Computed values

| formula | space group | system | method | volume [Å³/atom] | observed |
|---|---|---|---|---|---|
| monoclinic CsKP2O4 | No. 5 | - | PBEsol | 18.7 | - |
| Mo3Si4C7 | R3m | at 5 GPa | PBEsol | 11.0 | - |
| monoclinic BaRhNpS3 | No. 11 | - | r2SCAN | 25.3 | - |
| cubic HfRuRhGa | No. 216 | (001) biaxial strain, ε = +4.5% | N12 | 15.8 | - |
| orthorhombic AlNbO4 | No. 65 | - | SevenNet-l3i5+D3(BJ) (machine-learned potential) | 10.5 | - |
| monoclinic RaLu2F8 | No. 12 | - | r2SCAN | 13.9 | - |
| triclinic C8H12I2N4Se2 | No. 2 | - | r²SCAN+rVV10 | 13.2 | - |
| rhombohedral Rb2HgP | No. 166 | - | r²SCAN+rVV10 | 35.0 | - |
| tetragonal Ti2Ir5AlB2 | No. 127 | - | r2SCAN | 12.8 | - |
| tetragonal Hf4MnRh3 | No. 123 | uniaxial [110] strain of +1.6% | PBEsol | 16.5 | - |
| orthorhombic Nd3Co3Ga | No. 63 | - | r2SCAN | 20.9 | - |
| tetragonal Zn2AsBr | No. 122 | - | r²SCAN+rVV10 | 24.4 | - |
| Hf3STe5 | R3 | - | r²SCAN+D3(BJ) | 29.8 | - |
| tetragonal V3MnPd12 | No. 123 | - | r2SCAN | 14.7 | - |
| monoclinic LiOH·H2O | No. 12 | - | r²SCAN+rVV10 | 7.3 | volume = 7.59 Å³/atom (diffraction) |
| cubic Cs2LiGdCl6 | No. 225 | - | r²SCAN+rVV10 | 28.4 | - |